Computed values

With r2SCAN+U, we obtain for MoPO4 in Cmcm a Cv (T = 50 K) of 10.2 J/(mol K), a Cv (T = 100 K) of 34.8 J/(mol K), a Cv (T = 200 K) of 73.2 J/(mol K), a Cv (T = 298 K) of 96.6 J/(mol K), a Cv (T = 600 K) of 129.0 J/(mol K) and a Cv (T = 1000 K) of 141.0 J/(mol K). Calculations on LaAlO3 in Cmcm with r2SCAN yield a Cv (T = 50 K) of 14.5 J/(mol K), a Cv (T = 100 K) of 40.0 J/(mol K), a Cv (T = 200 K) of 73.5 J/(mol K), a Cv (T = 298 K) of 92.0 J/(mol K), a Cv (T = 600 K) of 114.0 J/(mol K) and a Cv (T = 1000 K) of 120.5 J/(mol K). As measured, La2Al2O6 (R-3c) has a heat capacity of 185.29 J/(mol K) (298 K). With r2SCAN+U, we obtain for lithium manganese hydroxysulfate (LiMn(SO$_{4}$)(OH)) in P2$_{1}$/c a Cv (T = 50 K) of 22.5 J/(mol K), a Cv (T = 100 K) of 58.5 J/(mol K), a Cv (T = 200 K) of 109.8 J/(mol K), a Cv (T = 298 K) of 142.2 J/(mol K), a Cv (T = 600 K) of 187.2 J/(mol K) and a Cv (T = 1000 K) of 205.2 J/(mol K). Calculations on Ca$_{3}$Ga$_{2}$P$_{4}$ in C2/c with r2SCAN yield a Cv (T = 50 K) of 47.7 J/(mol K), a Cv (T = 100 K) of 120.6 J/(mol K), a Cv (T = 200 K) of 184.5 J/(mol K), a Cv (T = 298 K) of 204.3 J/(mol K), a Cv (T = 600 K) of 219.6 J/(mol K) and a Cv (T = 1000 K) of 222.3 J/(mol K). With r2SCAN+rVV10, we obtain for lanthanum iodide (LaI$_{3}$) in Cmcm a Cv (T = 50 K) of 62.0 J/(mol K), a Cv (T = 100 K) of 86.8 J/(mol K), a Cv (T = 200 K) of 96.4 J/(mol K), a Cv (T = 298 K) of 98.0 J/(mol K), a Cv (T = 600 K) of 99.2 J/(mol K) and a Cv (T = 1000 K) of 99.6 J/(mol K). Measurements on it find a heat capacity of 23.899 cal/(mol K) (298 K). Calculations on RbPbIO6 in P6322 with r2SCAN yield a Cv (T = 50 K) of 45.9 J/(mol K), a Cv (T = 100 K) of 83.7 J/(mol K), a Cv (T = 200 K) of 139.5 J/(mol K), a Cv (T = 298 K) of 172.8 J/(mol K), a Cv (T = 600 K) of 208.8 J/(mol K) and a Cv (T = 1000 K) of 218.7 J/(mol K). With r2SCAN+rVV10, we obtain for Cs3Ba2USe6 in C2/m a Cv (T = 50 K) of 168 J/(mol K), a Cv (T = 100 K) of 251 J/(mol K), a Cv (T = 200 K) of 286 J/(mol K), a Cv (T = 298 K) of 293 J/(mol K), a Cv (T = 600 K) of 298 J/(mol K) and a Cv (T = 1000 K) of 299 J/(mol K). With r2SCAN, we obtain for BaPdSn$_{3}$ in I4mm a Cv (T = 50 K) of 65.5 J/(mol K), a Cv (T = 100 K) of 102.5 J/(mol K), a Cv (T = 200 K) of 118.5 J/(mol K), a Cv (T = 298 K) of 122.0 J/(mol K), a Cv (T = 600 K) of 124.0 J/(mol K) and a Cv (T = 1000 K) of 124.5 J/(mol K). Calculations on Ba$_{3}$FeRhO$_{6}$ in R$\bar{3}$c with r2SCAN+U yield a Cv (T = 50 K) of 50 J/(mol K), a Cv (T = 100 K) of 116 J/(mol K), a Cv (T = 200 K) of 195 J/(mol K), a Cv (T = 298 K) of 231 J/(mol K), a Cv (T = 600 K) of 262 J/(mol K) and a Cv (T = 1000 K) of 270 J/(mol K). Calculations on BaPb3-type yttrium trialuminide (YAl3) with r2SCAN yield a Cv (T = 50 K) of 14.0 J/(mol K), a Cv (T = 100 K) of 48.0 J/(mol K), a Cv (T = 200 K) of 80.4 J/(mol K), a Cv (T = 298 K) of 90.4 J/(mol K), a Cv (T = 600 K) of 97.2 J/(mol K) and a Cv (T = 1000 K) of 98.8 J/(mol K). Calculations on DyTaO4 in P2/c with r2SCAN yield a Cv (T = 50 K) of 19.2 J/(mol K), a Cv (T = 100 K) of 49.2 J/(mol K), a Cv (T = 200 K) of 90.6 J/(mol K), a Cv (T = 298 K) of 113.4 J/(mol K), a Cv (T = 600 K) of 138.0 J/(mol K) and a Cv (T = 1000 K) of 145.2 J/(mol K). With r2SCAN, we obtain for KFe$_{2}$Se$_{3}$ in Cmcm a Cv (T = 50 K) of 63.0 J/(mol K), a Cv (T = 100 K) of 103.2 J/(mol K), a Cv (T = 200 K) of 133.2 J/(mol K), a Cv (T = 298 K) of 141.6 J/(mol K), a Cv (T = 600 K) of 147.6 J/(mol K) and a Cv (T = 1000 K) of 148.8 J/(mol K). With r2SCAN, we obtain for silver hexafluoroarsenate (AgAsF$_{6}$) in R$\bar{3}$ a Cv (T = 50 K) of 54.4 J/(mol K), a Cv (T = 100 K) of 84.8 J/(mol K), a Cv (T = 200 K) of 132.0 J/(mol K), a Cv (T = 298 K) of 159.2 J/(mol K), a Cv (T = 600 K) of 187.2 J/(mol K) and a Cv (T = 1000 K) of 194.4 J/(mol K). With r2SCAN+U, we obtain for Mg$_{2}$MnSnO$_{6}$ in R3 a Cv (T = 50 K) of 11 J/(mol K), a Cv (T = 100 K) of 50 J/(mol K), a Cv (T = 200 K) of 134 J/(mol K), a Cv (T = 298 K) of 181 J/(mol K), a Cv (T = 600 K) of 229 J/(mol K) and a Cv (T = 1000 K) of 242 J/(mol K). Calculations on Gd$_{2}$WO$_{6}$ in P2$_{1}$2$_{1}$2$_{1}$ with r2SCAN yield a Cv (T = 50 K) of 35.1 J/(mol K), a Cv (T = 100 K) of 80.1 J/(mol K), a Cv (T = 200 K) of 141.3 J/(mol K), a Cv (T = 298 K) of 173.7 J/(mol K), a Cv (T = 600 K) of 208.8 J/(mol K) and a Cv (T = 1000 K) of 218.7 J/(mol K). With r2SCAN, we obtain for MgB2O4 in Pbcn a Cv (T = 50 K) of 11.2 J/(mol K), a Cv (T = 100 K) of 35.0 J/(mol K), a Cv (T = 200 K) of 73.5 J/(mol K), a Cv (T = 298 K) of 99.4 J/(mol K), a Cv (T = 600 K) of 140.7 J/(mol K) and a Cv (T = 1000 K) of 159.6 J/(mol K). Calculations on indium niobate (InNbO$_{4}$) in Pnc2 with r2SCAN yield a Cv (T = 50 K) of 15.0 J/(mol K), a Cv (T = 100 K) of 45.6 J/(mol K), a Cv (T = 200 K) of 90.0 J/(mol K), a Cv (T = 298 K) of 113.4 J/(mol K), a Cv (T = 600 K) of 138.0 J/(mol K) and a Cv (T = 1000 K) of 145.2 J/(mol K). With r2SCAN+rVV10, we obtain for Bi$_{2}$Te$_{2}$S in R3m a Cv (T = 50 K) of 68.5 J/(mol K), a Cv (T = 100 K) of 102.5 J/(mol K), a Cv (T = 200 K) of 118.5 J/(mol K), a Cv (T = 298 K) of 121.5 J/(mol K), a Cv (T = 600 K) of 124.0 J/(mol K) and a Cv (T = 1000 K) of 124.5 J/(mol K). With r2SCAN, we obtain for Li$_{2}$BaCaP$_{2}$ in P$\bar{3}$m1 a Cv (T = 50 K) of 34.8 J/(mol K), a Cv (T = 100 K) of 76.8 J/(mol K), a Cv (T = 200 K) of 118.8 J/(mol K), a Cv (T = 298 K) of 133.8 J/(mol K), a Cv (T = 600 K) of 145.2 J/(mol K) and a Cv (T = 1000 K) of 148.2 J/(mol K). With r2SCAN, we obtain for NiAs-type PtSn in P63/mmc a Cv (T = 50 K) of 22.8 J/(mol K), a Cv (T = 100 K) of 39.0 J/(mol K), a Cv (T = 200 K) of 46.8 J/(mol K), a Cv (T = 298 K) of 48.4 J/(mol K), a Cv (T = 600 K) of 49.6 J/(mol K) and a Cv (T = 1000 K) of 49.8 J/(mol K). Measurements on it find a heat capacity of 50.2 J/(mol K) (298.15 K). With r2SCAN+U, we obtain for Mn$_{2}$O$_{3}$F in Amm2 a Cv (T = 50 K) of 9.0 J/(mol K), a Cv (T = 100 K) of 36.6 J/(mol K), a Cv (T = 200 K) of 84.6 J/(mol K), a Cv (T = 298 K) of 111.0 J/(mol K), a Cv (T = 600 K) of 137.4 J/(mol K) and a Cv (T = 1000 K) of 145.2 J/(mol K). With r2SCAN, we obtain for EuRu$_{2}$Si$_{2}$ in I4/mmm a Cv (T = 50 K) of 27.0 J/(mol K), a Cv (T = 100 K) of 61.5 J/(mol K), a Cv (T = 200 K) of 97.5 J/(mol K), a Cv (T = 298 K) of 110.5 J/(mol K), a Cv (T = 600 K) of 121.0 J/(mol K) and a Cv (T = 1000 K) of 123.5 J/(mol K). Calculations on η-W$_{6}$Co$_{6}$C with r2SCAN yield a Cv (T = 50 K) of 74 J/(mol K), a Cv (T = 100 K) of 181 J/(mol K), a Cv (T = 200 K) of 263 J/(mol K), a Cv (T = 298 K) of 291 J/(mol K), a Cv (T = 600 K) of 315 J/(mol K) and a Cv (T = 1000 K) of 321 J/(mol K). With r2SCAN, we obtain for Li4RuTcO6 in C2 a Cv (T = 50 K) of 16 J/(mol K), a Cv (T = 100 K) of 67 J/(mol K), a Cv (T = 200 K) of 170 J/(mol K), a Cv (T = 298 K) of 224 J/(mol K), a Cv (T = 600 K) of 277 J/(mol K) and a Cv (T = 1000 K) of 290 J/(mol K). With r2SCAN+rVV10, we obtain for indium monotelluride (InTe) in P$\bar{6}$m2 a Cv (T = 50 K) of 25.8 J/(mol K), a Cv (T = 100 K) of 40.0 J/(mol K), a Cv (T = 200 K) of 47.0 J/(mol K), a Cv (T = 298 K) of 48.6 J/(mol K), a Cv (T = 600 K) of 49.6 J/(mol K) and a Cv (T = 1000 K) of 49.8 J/(mol K). In experiments on InTe (I4/mcm), the heat capacity is 50.68 J/(mol K) (298.15 K, adiabatic calorimetry). With r2SCAN, we obtain for Ba$_{3}$BP$_{3}$O$_{12}$ in Ibca a Cv (T = 50 K) of 82 J/(mol K), a Cv (T = 100 K) of 158 J/(mol K), a Cv (T = 200 K) of 249 J/(mol K), a Cv (T = 298 K) of 310 J/(mol K), a Cv (T = 600 K) of 407 J/(mol K) and a Cv (T = 1000 K) of 446 J/(mol K). Calculations on rock-salt ScS in Fm-3m with r2SCAN yield a Cv (T = 50 K) of 8.4 J/(mol K), a Cv (T = 100 K) of 24.2 J/(mol K), a Cv (T = 200 K) of 39.8 J/(mol K), a Cv (T = 298 K) of 44.8 J/(mol K), a Cv (T = 600 K) of 48.6 J/(mol K) and a Cv (T = 1000 K) of 49.4 J/(mol K). Calculations on CsAu$_{3}$Se$_{2}$ in P$\bar{3}$m1 with r2SCAN+rVV10 yield a Cv (T = 50 K) of 91.8 J/(mol K), a Cv (T = 100 K) of 121.8 J/(mol K), a Cv (T = 200 K) of 140.4 J/(mol K), a Cv (T = 298 K) of 145.2 J/(mol K), a Cv (T = 600 K) of 148.8 J/(mol K) and a Cv (T = 1000 K) of 149.4 J/(mol K). With r2SCAN+U, we obtain for AlVO3 in P21/m a Cv (T = 50 K) of 4.5 J/(mol K), a Cv (T = 100 K) of 21.5 J/(mol K), a Cv (T = 200 K) of 60.0 J/(mol K), a Cv (T = 298 K) of 84.5 J/(mol K), a Cv (T = 600 K) of 111.5 J/(mol K) and a Cv (T = 1000 K) of 119.5 J/(mol K). With r2SCAN, we obtain for BaCeN$_{2}$ in P6$_{3}$/mmc a Cv (T = 50 K) of 25.6 J/(mol K), a Cv (T = 100 K) of 55.6 J/(mol K), a Cv (T = 200 K) of 81.6 J/(mol K), a Cv (T = 298 K) of 90.4 J/(mol K), a Cv (T = 600 K) of 97.2 J/(mol K) and a Cv (T = 1000 K) of 98.8 J/(mol K). With r2SCAN+rVV10, we obtain for lanthanum diselenide (LaSe$_{2}$) in P2$_{1}$/c a Cv (T = 50 K) of 30.6 J/(mol K), a Cv (T = 100 K) of 56.7 J/(mol K), a Cv (T = 200 K) of 69.6 J/(mol K), a Cv (T = 298 K) of 72.3 J/(mol K), a Cv (T = 600 K) of 74.1 J/(mol K) and a Cv (T = 1000 K) of 74.7 J/(mol K). Calculations on CaRu$_{2}$P$_{2}$ in I4/mmm with r2SCAN yield a Cv (T = 50 K) of 18.5 J/(mol K), a Cv (T = 100 K) of 55.5 J/(mol K), a Cv (T = 200 K) of 95.5 J/(mol K), a Cv (T = 298 K) of 110.0 J/(mol K), a Cv (T = 600 K) of 120.5 J/(mol K) and a Cv (T = 1000 K) of 123.5 J/(mol K).